{"compound": "monoclinic Li4SeO5", "space_group": "No. 15", "system": "zinc on the lithium site (Zn_Li), 8f position, fractional coordinates 0.2, 0.34, 0.15, synthesis conditions most favouring the defect", "method": "r²SCAN with HSE06 band edges", "remark": "further charges may be stable", "formation energy with the Fermi level at midgap [eV]": 1.27}
{"compound": "tetragonal Ti5FeNi4", "space_group": "No. 123", "method": "r²SCAN", "number of electrons in occupied 3d states per Ti atom": 2.9, "centre of gravity of the occupied Ti 3d states with respect to the Fermi energy [eV]": -2.24, "number of electrons in occupied 3d states per Fe atom": 6.9, "centre of gravity of the occupied Fe 3d states with respect to the Fermi energy [eV]": -2.07, "number of electrons in occupied 3d states per Ni atom": 8.8, "centre of gravity of the occupied Ni 3d states with respect to the Fermi energy [eV]": -2.46}
{"compound": "tetragonal LaMg2Si2", "space_group": "No. 139", "method": "r²SCAN", "worst-axis ρ0λ [×10⁻¹⁶ Ω m²]": 28.7}
{"compound": "F-43m LiZnN(110) on R-3m B(01-12)", "method": "r²SCAN+rVV10", "separation work [J/m²]": 2.88, "shortest distance across the interface [Å]": 1.47, "interface dipole [eV]": -2.13}
{"compound": "Sc2Ir5ZnB2", "space_group": "P4/mbm", "method": "r²SCAN", "g(EF) [per eV per atom]": 0.30}
{"compound": "monoclinic CaP2N4", "space_group": "No. 9", "method": "r²SCAN", "theoretical energy band gap [eV]": 4.1}
{"compound": "monoclinic Sr2LaAlGe2O9", "space_group": "No. 15", "method": "AMSET (on r²SCAN's bands)", "μe in the photodiode [cm²/(V s)]": 27.7, "photodiode hole mobility μh [cm²/(V s)]": 0.5}
{"compound": "AgIn5Se8", "space_group": "P-42m", "method": "r²SCAN+rVV10", "√⟨u²⟩ per Cartesian component for Ag at 298 K [Å]": 0.190, "√⟨u²⟩ per Cartesian component for In at 298 K [Å]": 0.124, "√⟨u²⟩ per Cartesian component for Se at 298 K [Å]": 0.126}
{"compound": "orthorhombic MoIr2Si3", "space_group": "No. 26", "method": "r²SCAN", "worst-axis ρ0λ [×10⁻¹⁶ Ω m²]": 32.1}
{"compound": "TbMgCo4", "space_group": "F-43m", "method": "r²SCAN", "unscreened Drude ħω_p [eV]": 4.01, "lowest plasmon frequency [eV]": 14.50, "LSPR quality factor −ε′/ε″ (λ = 633 nm)": 0.55, "percentage of solar radiation absorbed by an opaque slab [%]": 36, "T_vis of a 10 nm film [%]": 25, "interband ε2 averaged over 800–2500 nm": 49}
{"compound": "orthorhombic AgMg2AlS4", "space_group": "No. 31", "method": "r²SCAN+rVV10", "mass density [g cm⁻³]": 2.97, "formation energy with respect to competing phases [meV per atom]": 22, "cohesion energy [eV/atom]": 4.13}
{"compound": "orthorhombic ZrTiN", "space_group": "No. 59", "system": "hafnium on the zirconium site (Hf_Zr), dopant: Hf, 25%", "method": "PBEsol+DMFT", "largest local d moment surviving at long times in the paramagnet [μ_B]": 0.083, "largest instantaneous d-electron local moment [μ_B]": 1.468}
{"compound": "wurtzite LiCl", "measured": "LiCl (Fm-3m): shear modulus 19.3 GPa, Poisson's ratio 0.245 (298 K); LiCl (NaCl structure, Fm-3m): Young's modulus 47.97 GPa (polycrystal, 298 K, Voigt-Reuss-Hill average of single-crystal constants, from single-crystal elastic constants), bulk modulus 29.7 GPa (298 K, adiabatic); LiCl (rock-salt, Fm-3m): density 2.068 g/cm³ (298 K)", "method": "r²SCAN", "shear modulus [GPa]": 9.2, "Young's modulus [GPa]": 24.8, "Poisson's ratio σ": 0.34, "mass density [g cm⁻³]": 1.72, "B [GPa]": 26.3, "universal anisotropy index A^U": 0.03}
{"compound": "trigonal LaHBrI", "space_group": "No. 164", "method": "HSE06+D3(BJ)", "theoretical energy band gap [eV]": 4.2}
{"compound": "orthorhombic Ba2AgSb3", "space_group": "No. 69", "method": "r²SCAN+rVV10", "total DOS at the Fermi energy calculated with SOC [per eV per atom]": 0.30}
{"compound": "Gd3Tl5", "space_group": "Cmcm", "method": "r²SCAN", "specific surface energy of the easiest face in its most favourable termination [J/m²]": 0.71}